Computed values

[r2SCAN] cerium iron aluminum sulfide Ce3FeAlS7 (space group P6_3, no. 173): Ce 5d orbital occupancy per atom = 1.7, Ce 4f orbital occupancy per atom = 1.2, occupied Ce 4f band center relative to the valence band maximum = -0.35 eV, Fe 3d orbital occupancy per atom = 6.4, occupied Fe 3d band center relative to the valence band maximum = -3.43 eV, Al 3p orbital occupancy per atom = 1.6
[HSE06] Cs2VF6 (space group Cmcm): high-frequency dielectric constant = 2.33, n = 1.53, n_max − n_min = 0.019, R (below Eg) = 0.043, electronic polarizability volume = 12.1 Å³ per formula unit
[r²SCAN+rVV10] F-43m GaAs(110) on P-4m2 Si3Ge(112) [diamond structure (110)] (remark: not checked against measurements): ΔEv (GaAs relative to Si3Ge) = -0.15 eV, ΔEc (GaAs relative to Si3Ge) = 0.32 eV
[r2SCAN] intermetallic HoPtIn (11-21) surface (space group P-62m, no. 189), terminated by PtIn over Ho: workfunction = 4.11 eV
[r2SCAN] intermetallic Au2Zn2In (space group P4/mbm, no. 127): calculated Eg = 0.00 eV
[HSE06] monoclinic HfO2 (space group P21/c), Zr on Hf's site next to interstitial H (remark: shallow levels aren't counted): maximum stable charge = 1 e, most negative stable charge state = -1 e
[HSE06] CaGa2Sb2 (space group P63/mmc): calculated band gap in the presence of spin-orbit coupling = 0.00 eV
[r2SCAN] intermetallic La3CoGa3Sn2 (space group P-62m, no. 189): magnetic moment at the La site = -0.03 μB, magnetic moment at the Co site = 1.06 μB
[r²SCAN+rVV10] Eu3Bi2S4F4 (space group I4/mmm, no. 139): magnetic moment = 1.57 μB/atom [experiment: saturation moment per atom 1.291 μB (polycrystal, saturation value of a Brillouin fit to M(H) at 5 K)]
[r²SCAN+rVV10 shifted to the HSE06 gap] SiSeS (space group Cmmm, no. 65): refractive index along the a axis at 589 nm = 2.41, refractive index along the b axis at 589 nm = 2.18, RI at 589 nm (along c) = 2.50
[r²SCAN+rVV10] magnesium zinc selenide MgZn3Se4 (space group Pmn2_1, no. 31): bulk modulus B = 63 GPa
[r2SCAN] Gd2Zn2SbAsO2 (space group P4mm), 155Gd Mössbauer spectrum: average isomer shift relative to the SmPd3 source = 0.54 mm/s
[r2SCAN] CuCdF4 (space group I4/mcm): calculated min. direct gap = 2.28 eV
[LDA] NbP2 (space group C2/m), (010) surface, 9.7 Å film (remark: doubtful): workfunction = 4.73 eV
[PET-OMAD-S+D3(BJ) (machine-learned potential)] wurtzite gallium monoarsenide (space group P6_3mc, no. 186), (11-20) in-plane biaxial strain of +3%, no out-of-plane cell relaxation: lowest q = 0 optical phonon frequency ν_opt (minus sign if imaginary) = 57.07 cm^-1
[r²SCAN+rVV10] C13H13ClN2O (space group P-1, no. 2): electron effective mass mn* (density of states) = 4.3 m0, conduction-band effective DOS at 300 K = 2.2e+20 cm⁻³, energy difference between the first and second conduction bands = 0.31 eV, mh* = 4.9 m0, effective hole mass for density of states calculations = 4.6 m0, VB effective density of states at 300 K = 2.4e+20 cm⁻³